When hexagonal Ba2SrZn6 in P6/mmm is calculated with DFT-r2SCAN, the mean atomic volume is 27.2 Å³/atom.
Experiment gives Cs2TcF6 (P-3m1) a volume of 18.66 Å³/atom (200 K, diffraction). We ran DFT-r2SCAN on trigonal Cs2TcF6 in P-3m1 and found that its mean atomic volume is 18.8 Å³/atom.
We ran DFT-r2SCAN on Sc4SSe5 in C2/m (+1.6% uniaxial strain along [100]) and found that its mean atomic volume is 24.1 Å³/atom.
When tetragonal Li2AgSO4F in P-42m is calculated with DFT-HSE06, the mean atomic volume is 12.0 Å³/atom.
When monoclinic Cu2ZnSnTe2Se2 in C2 is calculated with r²SCAN+rVV10, the mean atomic volume is 25.4 Å³/atom.
When tetragonal TiPd4Ge3 in I4/mmm is calculated with DFT-r2SCAN, the mean atomic volume is 15.4 Å³/atom.
Experimentally, CsAsF4 (P21) has a volume of 21.10 Å³/atom (diffraction). When monoclinic cesium tetrafluoroarsenate(III) in C2 is calculated with DFT-HSE06, the mean atomic volume is 22.3 Å³/atom.
In the lab, CaSiO3 (P-1) shows a volume of 12.18 Å³/atom (diffraction). When cubic CaSiO3 perovskite in Pm-3m is calculated with r²SCAN0, the mean atomic volume is 8.9 Å³/atom.
When monoclinic YTiNbO6 in P21/c is calculated with DFT-r2SCAN, the mean atomic volume is 11.7 Å³/atom.
When PbAl4O7 in C2/c is calculated with DFT-r2SCAN, the mean atomic volume is 13.2 Å³/atom.
We ran DFT-r2SCAN on tetragonal GaTiSbO6 in P42nm and found that its mean atomic volume is 10.7 Å³/atom.
We ran EAM (force field) on tetragonal PtPd3Ni4 in I4/mmm ((001) biaxial strain, ε = -3%) and found that its mean atomic volume is 12.7 Å³/atom.
When monoclinic ordered Sn0.5Ge0.5 in C2/m is calculated with DFT-r2SCAN, the mean atomic volume is 28.7 Å³/atom.
We ran DFT-PBEsol on hexagonal ScTaPt4Ga2 in P-6m2 (P = 3 GPa) and found that its mean atomic volume is 16.2 Å³/atom.
We ran optB86b-vdW on orthorhombic Ba4BiSbTe in I212121 and found that its mean atomic volume is 40.7 Å³/atom.
When tetragonal Pd6NiAu in P4/mmm (spin-restricted) is calculated with DFT-r2SCAN, the mean atomic volume is 14.8 Å³/atom.
When monoclinic Sc3InSn2 in C2/c is calculated with DFT-r2SCAN, the mean atomic volume is 22.8 Å³/atom.
When tetragonal ZrAu in P4/mmm is calculated with DFT-r2SCAN, the mean atomic volume is 19.7 Å³/atom.
We ran r²SCAN+rVV10 on trigonal WMo2Te4S2 in P3m1 and found that its mean atomic volume is 23.5 Å³/atom.
When AlAsS3 in C2/m is calculated with r²SCAN+rVV10, the mean atomic volume is 21.7 Å³/atom.
We ran DFT-PBEsol on Ga2AlN3 in P3m1 (-2% biaxial strain in the (0001) plane) and found that its mean atomic volume is 10.8 Å³/atom.
We ran SevenNet-l3i5 (machine-learned potential) on monoclinic ordered AlGaS2.5Se0.5 in C2 ((001) biaxial strain, ε = +1.5%) and found that its mean atomic volume is 19.1 Å³/atom.
We ran r²SCAN0 on tetragonal Ca15ZnO16 in I41/amd and found that its mean atomic volume is 12.4 Å³/atom.
We ran PBEsol+D3 on hexagonal SrAl2P2 in P63/mmc and found that its mean atomic volume is 22.0 Å³/atom.